{"compound": "Rh3ScB2", "space_group": "P6/mmm", "method": "r2SCAN", "remark": "without LO-TO splitting", "top zone-centre optical mode [cm⁻¹]": 637}
{"compound": "Pt3BaO6", "space_group": "Cmmm", "method": "r2SCAN", "remark": "without LO-TO splitting", "top zone-centre optical mode [cm⁻¹]": 678}
{"compound": "Co3TeO8", "space_group": "P6_3mc", "method": "r²SCAN+U", "remark": "without LO-TO splitting", "top zone-centre optical mode [cm⁻¹]": 754}
{"compound": "tetragonal double perovskite WZnSr2O6", "measured": "WZnSr2O6 (P21/c): highest zone-centre phonon 855 cm⁻¹ (powder, Raman)", "method": "r2SCAN", "remark": "without LO-TO splitting", "top zone-centre optical mode [cm⁻¹]": 846}
{"compound": "ordered Hg0.5Zn0.5Se0.75Te0.25", "space_group": "C2", "method": "PBEsol", "remark": "without LO-TO splitting", "top zone-centre optical mode [cm⁻¹]": 214}
{"compound": "Pt2In3", "space_group": "P-3m1", "method": "r2SCAN", "remark": "without LO-TO splitting", "top zone-centre optical mode [cm⁻¹]": 177}
{"compound": "Li4RuTcO6", "space_group": "C2", "method": "r2SCAN", "remark": "without LO-TO splitting", "top zone-centre optical mode [cm⁻¹]": 687}
{"compound": "AlCs2F5", "space_group": "P4/mmm", "method": "PET-MAD-S 1.6+D3(BJ) (machine-learned potential)", "remark": "without LO-TO splitting", "top zone-centre optical mode [cm⁻¹]": 619}
{"compound": "Ge3Si3N8", "space_group": "R3", "method": "PET-MAD-S 1.6+D3(BJ) (machine-learned potential)", "remark": "without LO-TO splitting", "top zone-centre optical mode [cm⁻¹]": 927}
{"compound": "As2S3", "space_group": "Pnma", "system": "at the lattice parameters of Sb2S3", "method": "r²SCAN+D3(BJ)", "remark": "without LO-TO splitting", "top zone-centre optical mode [cm⁻¹]": 399}
{"compound": "Mg5NiO6", "space_group": "C2/m", "method": "r2SCAN", "remark": "without LO-TO splitting", "top zone-centre optical mode [cm⁻¹]": 577}
{"compound": "ZrLuN2", "space_group": "R-3m", "method": "MACE-MPA-0 (machine-learned potential)", "remark": "without LO-TO splitting", "top zone-centre optical mode [cm⁻¹]": 554}
{"compound": "Rb2TiCl4Br2", "space_group": "I4/m", "system": "on the lattice of Rb2ZrCl4Br2", "method": "HSE06", "remark": "without LO-TO splitting", "top zone-centre optical mode [cm⁻¹]": 332}
{"compound": "MoLuO4Cl", "space_group": "P-1", "system": "-1% isotropic strain within the (001) plane", "method": "r2SCAN", "remark": "without LO-TO splitting", "top zone-centre optical mode [cm⁻¹]": 977}
{"compound": "Ni2Y2Si", "space_group": "Immm", "method": "MACE-MPA-0 (machine-learned potential)", "remark": "without LO-TO splitting", "top zone-centre optical mode [cm⁻¹]": 285}
{"compound": "RbHI2", "space_group": "I4/mcm", "method": "HSE06", "remark": "without LO-TO splitting", "top zone-centre optical mode [cm⁻¹]": 682}
{"compound": "ZnMg2As2", "space_group": "P3m1", "method": "r2SCAN", "remark": "without LO-TO splitting", "top zone-centre optical mode [cm⁻¹]": 308}
{"compound": "AsF3", "space_group": "Pna2_1", "system": "3 GPa", "method": "HSE06+D3(BJ)", "remark": "without LO-TO splitting", "top zone-centre optical mode [cm⁻¹]": 723}
{"compound": "BaSi7N10", "space_group": "Pc", "method": "r2SCAN", "remark": "without LO-TO splitting", "top zone-centre optical mode [cm⁻¹]": 1202}
{"compound": "beta-SeO2", "space_group": "Pmc2_1", "system": "(001) biaxial strain, ε∥ = +1.6%, ε⊥ = 0", "method": "r²SCAN+D3(BJ)", "remark": "without LO-TO splitting", "top zone-centre optical mode [cm⁻¹]": 937}
{"compound": "ScRbO2", "space_group": "P4/nmm", "method": "r2SCAN", "remark": "without LO-TO splitting", "top zone-centre optical mode [cm⁻¹]": 773}
{"compound": "AlGaZnSe4", "space_group": "I-4", "method": "r2SCAN", "remark": "without LO-TO splitting", "top zone-centre optical mode [cm⁻¹]": 379}
{"compound": "MoTaBa2N5", "space_group": "Cmc2_1", "method": "r2SCAN", "remark": "without LO-TO splitting", "top zone-centre optical mode [cm⁻¹]": 940}
{"compound": "ThPtSn", "space_group": "F-43m", "method": "r2SCAN", "remark": "without LO-TO splitting", "top zone-centre optical mode [cm⁻¹]": 142}